Calculated properties

Formula & Symmetry & Case & Functional & Remark & Result & measured \\
\hline
Ga1 Se4 Ta1 & P2/c & on the lattice of InTaSe4 & HSEsol & - & calculated minimum direct band gap 0.957 eV & - \\
baddeleyite-type NbNO & - & - & B1WC & - & calculated minimum direct band gap 2.895 eV & NbNO (P21/c): optical gap 2.1 eV (at an unstated temperature, on a film) \\
Ca1 Cl6 Ge1 Na2 & R3 & at 0.5 GPa & HSEsol & - & calculated minimum direct band gap 4.995 eV & - \\
Cu3 S2 Ta1 Te2 & Cmm2 & -1.5% uniaxial strain along [010] & HISS+SOC & - & calculated minimum direct band gap 2.593 eV & - \\
Bi2 Cl2 S1 Te1 & P3m1 & +2% uniaxial strain along [0001], other dimensions held & r²SCAN+D3(BJ)-ATM & - & calculated minimum direct band gap 1.338 eV & - \\
Ge2 Sb1 Sc1 Te5 & P3m1 & at 3 GPa & evGW0@r²SCAN & doubtful & calculated minimum direct band gap 0.350 eV & - \\
Mg1 O2 Zn1 & Pmmn & - & HSE06@PBE & - & calculated minimum direct band gap 4.772 eV & Mg1 O2 Zn1 (alloy, P63mc): band gap 4.5 eV (film) \\
delafossite ScCuO$_{2}$ & R$\bar{3}$m & -2.4% uniaxial strain along [1-100], other dimensions held & DFT-HSE06 & - & calculated minimum direct band gap 3.612 eV & unstrained ScCuO2 (3-layer polytype, R-3m): optical gap 3.88 eV (powder, UV-vis absorption spectra) \\
Bi1 Rh1 Se1 & P2$_{1}$3 & - & DFT-HSE06 & - & calculated minimum direct band gap 1.016 eV & - \\
TiGeO4 & I41/amd & on the lattice of ZrGeO4 & DD-r²SCANH & - & calculated minimum direct band gap 4.117 eV & - \\
C$_{6}$H$_{4}$F$_{8}$N$_{2}$O$_{6}$ & P$\bar{1}$ & -0.5% uniaxial strain along [100] & DFT (LDA) & - & calculated minimum direct band gap 4.315 eV & - \\
Al1 O3 Si1 & P$\bar{3}$1m & -1% uniaxial strain along [1-100] & DFT-r2SCAN & - & calculated minimum direct band gap 6.242 eV & - \\
(11$\bar{2}$0)-oriented Ba2 Cl2 P1 Tl1 surface & P$\bar{6}$m2 & 4.4 Å film & PBE0@PBE & - & calculated minimum direct band gap 1.833 eV & - \\
BaMg3O4 & Cmmm & - & DFT-HSE06 & - & calculated minimum direct band gap 3.823 eV & - \\
At2 Cl1 Lu1 & R3m & - & HSE06+D3 & - & calculated minimum direct band gap 2.786 eV; reciprocal of the direction-averaged inverse hole effective mass 0.517 m₀ & - \\
Se2 Si1 & P2$_{1}$/c & -1% uniaxial strain along [010] & DFT-HSE06 & - & calculated minimum direct band gap 3.254 eV; strain energy E$_{s}$ 0.148 meV/atom; axial stress under uniaxial loading (tensile positive) -0.197 GPa & - \\
(100)-oriented Al2 As4 In3 P1 surface & Imm2 & 8.3 Å film & DFT-HSE06 & - & calculated minimum direct band gap 1.894 eV & - \\
cubic LaAlO$_{3}$ & - & -1% biaxial strain in the (001) plane & DFT-PBEsol & - & calculated minimum direct band gap 3.425 eV & unstrained LaAlO3 (rhombohedral perovskite, R-3c): band gap 5.5 eV (single crystal, 300 K, VUV optical absorption) \\
Cd1 F1 O2 Sb1 & P2$_{1}$/m & - & HSEsol & - & calculated minimum direct band gap 3.060 eV & - \\
Ca1 O6 Pb1 Sn2 & Pmm2 & at 3 GPa & HSE06@PBE & - & calculated minimum direct band gap 4.314 eV & - \\
Ge1 O8 Si2 Sn1 & Cmm2 & - & mBJ & - & calculated minimum direct band gap 4.302 eV & - \\
Sr5Se4Te & I4/m & (100) surface, 19.9 Å film & PBEsol+D3(BJ) & - & calculated minimum direct band gap 2.337 eV & - \\
4H-SnS$_{2}$ & - & - & TASK & - & calculated minimum direct band gap 2.399 eV & SnS2 (CdI2 type (C6), P-3m1): smallest direct gap 2.88 eV (direct transition, optical absorption) \\
Mg1 Pb2 Se4 Zn1 & Pm & - & DFT-HSE06 & - & calculated minimum direct band gap 2.547 eV; reciprocal of the direction-averaged inverse hole effective mass 0.628 m₀ & - \\
CaInSnH & P3m1 & - & DFT-HSE06 & - & calculated minimum direct band gap 1.424 eV & - \\
BaSrPF & P4/nmm & - & DFT-HSE06 & - & calculated minimum direct band gap 2.159 eV & - \\
Al1 Ga3 P2 Sb2 & Cmm2 & - & DFT (LDA) & - & calculated minimum direct band gap 0.316 eV & - \\
Ag1 Cu1 Hg1 S4 Si1 & I$\bar{4}$ & - & HISS & - & calculated minimum direct band gap 2.134 eV & - \\
Au1 Bi1 Rb2 & Cmcm & - & DFT-r2SCAN & - & calculated minimum direct band gap 1.163 eV & - \\
Be2Hg4TeSe5 & Cm & - & HLE17 & - & calculated minimum direct band gap 0.824 eV & - \\
La3 Nb1 O7 & Pnma & - & HSE12 & - & calculated minimum direct band gap 4.942 eV & - \\
Ba3SrPb2S8 & C2 & on the lattice of Ba3SrSn2S8 & DFT-HSE06 & - & calculated minimum direct band gap 2.654 eV & - \\